Simulation summary

FeOBr (space group No. 59) by r2SCAN+U+rVV10 => in-plane me* 1.8 m_0, electron density-of-states effective mass 7.3 m_0, NC (300 K) 5e+20 per cm³, CB1–CB2 separation within the CBM spin channel 0.10 eV, effective hole mass 0.83 m_0, hole eff. mass (in-plane) 0.60 m_0
Cd3MnCl8 (space group R-3m) by HSE => computed bandgap energy 4.32 eV
Rb₂TeOF₄ (space group No. 63) by r2SCAN shifted to the HSE06 gap => long-wavelength limit of the optical refractive index n∞ 1.57, high-frequency relative permittivity 2.48, index of refraction at 589 nm 1.59, birefringence Δn at long wavelengths 0.021, Δn(589 nm) 0.021, Abbe value 48
chalcopyrite CuAlTe₂ by HSE => computed bandgap energy 2.26 eV; vs measured: band gap = 2.18 eV (single crystal, 80 K, absorption edge from transmission and reflection)
La₃Pd₈Au (space group No. 160) by r²SCAN => Bader volume averaged over La sites 20.3 Å^3, Bader volume averaged over Pd sites 18.5 Å^3, Bader volume averaged over Au sites 23.0 Å^3
Lu₂AgSn (space group No. 225), cell parameters taken from Y₂AgSn by HSE => computed bandgap energy 0.00 eV
SbS₂ (space group No. 12), -1% (001) biaxial strain by optB86b-vdW => computed direct band gap 0.555 eV
Zr₄ZnGa (space group No. 97) by r²SCAN => ε2^inter(0.5 eV) 114, ε2^inter(0.75 eV) 63, ε2^inter(1 eV) 38, ε2^inter(1.25 eV) 35, ε2^inter(1.5 eV) 26, ε2^inter(2 eV) 23